Computed values

orthorhombic AuIn [Pnma, orthorhombic]; DFT (r2SCAN); ε′(633 nm) -27; imaginary part of the dielectric constant at a wavelength of 633 nm 22
tetragonal Ta5Pd2 [I4/mmm, tetragonal]; DFT (r2SCAN) (remark: metallic, and in good metals electrons carry most of the heat); bulk modulus divided by modulus of rigidity 2.85; vl 4.45 km/s; shear-wave speed cs 2.18 km/s; mean acoustic wave velocity 2.45 km/s; Debye temperature 283 K; minimum phonon thermal conductivity 0.74 W/m-K
cubic Fe4P6ON12 [I-43m, cubic]; DFT (r2SCAN); average Bader volume of Fe 12.5 Å^3; average Bader volume of P 3.3 Å^3; average Bader volume of O 16.3 Å^3; average Bader volume of N 14.6 Å^3
kesterite Ag2CdSnS4, (110)-oriented surface; r2SCAN+rVV10 (remark: perhaps lowered by a distortion); E_surf 0.6 J m-2
triclinic HgB4O6F2 [P-1, triclinic]; DFT (r2SCAN); energy above hull (E_hull) 0.0 meV/atom; energy of cohesion 5.74 eV atom⁻¹; volumetric mass density 4.21 g/cm3; formation energy per atom including spin-orbit coupling -2.351 eV atom⁻¹
monoclinic Mg2ZnS3 [Cc, monoclinic], Al atom occupying a Mg lattice site (Al_Mg), site 4a at 0 0.08 0, in the growth that favours it most; r2SCAN with HSE06 band edges; E_form (EF at midgap) -0.50 eV
tetragonal Ca2MgCu3Sn4 [P-4m2, tetragonal]; DFT (r2SCAN); ⟨q_Bader⟩(Ca) 1.42 e; ⟨q_Bader⟩(Mg) 1.52 e; ⟨q_Bader⟩(Cu) -0.48 e; ⟨q_Bader⟩(Sn) -0.73 e
tetragonal Mg5ZnSe [P4/mmm, tetragonal]; SevenNet-l3i5 (machine-learned potential) (remark: without LO-TO splitting); highest-frequency Γ mode without LO–TO splitting 274 1/cm
FePt4Au [P4/mmm]; DFT (r2SCAN); ΔEf -0.1 eV atom⁻¹
orthorhombic Y3Bi5O8I8 [Cmm2, orthorhombic], Pb atom occupying a Bi lattice site (Pb_Bi); the study of a defect (r2SCAN+rVV10, against HSE06's band edges, with one trapped carrier's self-interaction removed); E_f(defect) at EF = (EV + EC)/2 for the most favorable chemical potentials 0.59 eV
tetragonal Y3Ir2Ag [P4/mmm, tetragonal]; DFT (r2SCAN); N(EF) 0.52 per eV per atom
cubic Sc3GaC [Pm-3m, cubic], mobile holes (h⁺); r2SCAN + spin-orbit coupling (remark: The undoped crystal's own electrons and holes change the coefficient by 10 μV/K or more up to 10²⁰ per cm³ at 300 K, up to 10²⁰ at 600 K and up to 10²¹ at 900 K, and the second set's often at heavier doping and lower temperature too. Those values, of which some even have their sign reversed, hang on the overlap, and on giving electrons and holes the same relaxation time. r2SCAN can close a real gap. HSE06 gives these bands no gap); S at carrier concentration 1e+18 cm⁻³ and T = 300 K -34 uV/K; S at carrier concentration 1e+19 cm⁻³ and T = 300 K -31 uV/K; S at carrier concentration 1e+20 cm⁻³ and T = 300 K -1 uV/K; S at carrier concentration 1e+21 cm⁻³ and T = 300 K 55 uV/K
cubic Ge(100) with a tetragonal Ga2AsP(100) [zincblende (110)] overlayer, fit 4; r2SCAN+rVV10; shortest interfacial contact distance 2.32 Å; interface dipole potential -0.0152 eV
monoclinic Ni5PdB6 [Cm, monoclinic]; PET-OMat-S (machine-learned potential); frequency of the lowest Γ-point optical mode (negative values denote imaginary frequencies) 130.3 1/cm
tetragonal LaIr2Ge2 [P4/nmm, tetragonal]; DFT (r2SCAN); resistivity–mean free path product along the worst axis 44.6 ×10⁻¹⁶ Ω m²
monoclinic Cs2Np2VSe6 [C2/m, monoclinic]; r2SCAN+rVV10; DOS effective mass md* of the conduction band 8.2 mₑ; 300 K effective density of conduction-band states NC 5.9e+20 cm⁻³; energy distance to the next-lowest conduction band with the same spin orientation 0.00 eV; spin splitting between the conduction band edges 1.02 eV; effective hole mass 15 mₑ; effective hole mass for density of states calculations 7.3 mₑ
BaLaRh4 [F-43m]; DFT (r2SCAN); second-order elastic constant C11 164 GPa; second-order elastic constant C12 107 GPa; second-order elastic constant C44 45.1 GPa
triclinic C18H8BrClF2O3 [P-1, triclinic]; r2SCAN+rVV10; electron effective mass me* at 3° from a 0.72 mₑ; effective mass of electrons (6° from the normal to the a–c plane) 3.7 mₑ
tetragonal CaPdAl6 [P4/mmm, tetragonal]; DFT (PBEsol); frequency of the lowest Γ-point optical mode (negative values denote imaginary frequencies) 101.2 1/cm
monoclinic AgZnGaTe3 [Cm, monoclinic], antisite Zn on the Ag sublattice (Zn_Ag); r2SCAN+rVV10 with HSE06 band edges; ε(+/0) − Ev 0.96 eV; Ec − ε(+/0) 0.01 eV
orthorhombic Sc2PoS2 [Immm, orthorhombic]; r2SCAN+rVV10; EFG tensor eigenvalue Vzz for Sc 1.04 ×10²¹ V/m²; EFG asymmetry parameter η at the Sc site 0.90; Sc quadrupolar coupling constant CQ (absolute value) 5.54 MHz; highest NQR transition frequency for Sc 1.08 MHz; EFG tensor eigenvalue Vzz for Po -13.3 ×10²¹ V/m²; EFG asymmetry parameter η at the Po site 0.47
monoclinic ZrCl4 [P2/c, monoclinic]; DFT (r2SCAN); a 6.505 Å; length of lattice vector b 7.602 Å; lattice constant c 6.286 Å; beta 108.31 degrees [measured: a = 6.361, b = 7.407, c = 6.256 Å (X-ray diffraction, on the paper's own axes)]
cubic CuAg7 [Fm-3m, cubic]; DFT (PBEsol); theoretical bandgap 0.0 eV
AuSe6Br2 [P-1]; hybrid DFT (HSE06); theoretical bandgap 0.9 eV